According to r²SCAN+rVV10, Y2Ti2Si2H (I4/mmm) has a mean atomic volume of 18 Å3/atom.

At the r²SCAN level, LaMgSiB3 (I4/mmm) shows a mean atomic volume of 15 Å3/atom.

According to r²SCAN+rVV10, rock-salt scandium mononitride (Fm-3m) has a mean atomic volume of 11 Å3/atom. Experiment gives it a volume of 11.46 Å³/atom (diffraction).

At the r²SCAN+rVV10 level, Rb2NiBr6 (Fm-3m) shows a mean atomic volume of 29 Å3/atom.